Crystal & Space group & Case & Functional & Average volume per atom [Å³ per atom] & observed \\
\hline
Bi2ZnO4 & C2/m & - & r2SCAN+rVV10 & 14.8 & - \\
monoclinic BaSrAu2Sn & C2 & - & SevenNet-l3i5 (machine-learned potential) & 30.4 & - \\
monoclinic Rb3CrPu2Te6 & C2/m & - & r2SCAN+rVV10 & 36.0 & - \\
cubic MgGaF3 & Pm-3m & - & r²SCAN & 12.6 & - \\
Cd2Be2SSe3 & Amm2 & - & HSE06 & 21.6 & - \\
cubic Ag3AsSe4 & P-43m & - & SevenNet-0 (machine-learned potential) & 27.1 & - \\
rhombohedral RbLiSr2I6 & R3 & - & r2SCAN+rVV10 & 43.7 & - \\
rhombohedral GaVO2 & R-3m & - & r²SCAN & 11.2 & - \\
Na2HgSiSe4 & I-42m & - & HSE06 & 24.4 & - \\
Ti3CrAl2 & P-3m1 & no spin & r²SCAN & 15.2 & - \\
trigonal Ga3S4 & P3m1 & spin-unpolarized & r2SCAN+rVV10 & 20.6 & - \\
monoclinic LiEu2IrO6 & P21/c & - & r²SCAN & 11.8 & volume 11.73 Å³/atom (diffraction) \\